Calculated properties

Task: estimate the r2SCAN result for K3TmV2O8 (P-3m1).
Answer: static k value 13.7

Task: estimate the PBEsol result for stannic oxide (Ibam, No. 72).
Answer: static k value 9.9
In the lab, SnO2 (P42/mnm) shows a static permittivity of 9 (ceramic).

Task: estimate the B3LYP result for delafossite cuprous aluminate (R-3m, No. 166).
Answer: static k value 8.4
When it is measured, the static permittivity is 5.5 (single crystal, along c, polarized infrared reflectance).

Q: What does r2SCAN give for Mg5Se3Te2 (Imm2)?
A: The static k value is 7.1.

Q: What does PBEsol give for WScN<sub>3</sub> (R3c, No. 161)?
A: The static k value is 81.2.

Task: estimate the r2SCAN result for barium calcium tungstate (C2/m, No. 12).
Answer: static k value 26.1

Q: What does r²SCANh give for chalcopyrite AGSe (I-42d, No. 122)?
A: The static k value is 9.7.
When it is measured, the static permittivity is 9.05 (in the basal plane, 300 K, infrared).

Task: estimate the r2SCAN result for thortveitite-type scandium disilicate.
Answer: static k value 9.8

Q: What does PBEsol give for V<sub>2</sub>YLaO<sub>8</sub> (I-4, No. 82)?
A: The static k value is 17.9.

Q: What does PBEsol give for Be<sub>4</sub>CsAs<sub>3</sub> (P4/mmm, No. 123) (remark: doubtful)?
A: The static k value is 16.5.

Q: What does r²SCAN and PBEsol+U give for AgCrSnS3 (Cmcm)?
A: The static k value is 22.1.

Task: estimate the PBEsol result for Zn<sub>2</sub>Mg<sub>3</sub>S<sub>5</sub> (R3m, No. 160).
Answer: static k value 7.7

Task: estimate the r²SCAN and HSE06 result for pyrochlore ytterbium stannate.
Answer: static k value 15.8

Q: What does r²SCAN and r²SCAN+rVV10 give for Bi3InS6 (R3m)?
A: The static k value is 44.3.

Q: What does r2SCAN give for CsNdNb2O7 (Pmc21)?
A: The static k value is 23.1.
As measured, CsNdNb2O7 (Pmc21) has a static permittivity of 55 (n=2 Dion-Jacobson layered perovskite, polar orthorhombic P21am, ceramic, 300 K, impedance spectroscopy).

Q: What does r²SCANh give for TiPoO4 (P2/c)?
A: The static k value is 129.5.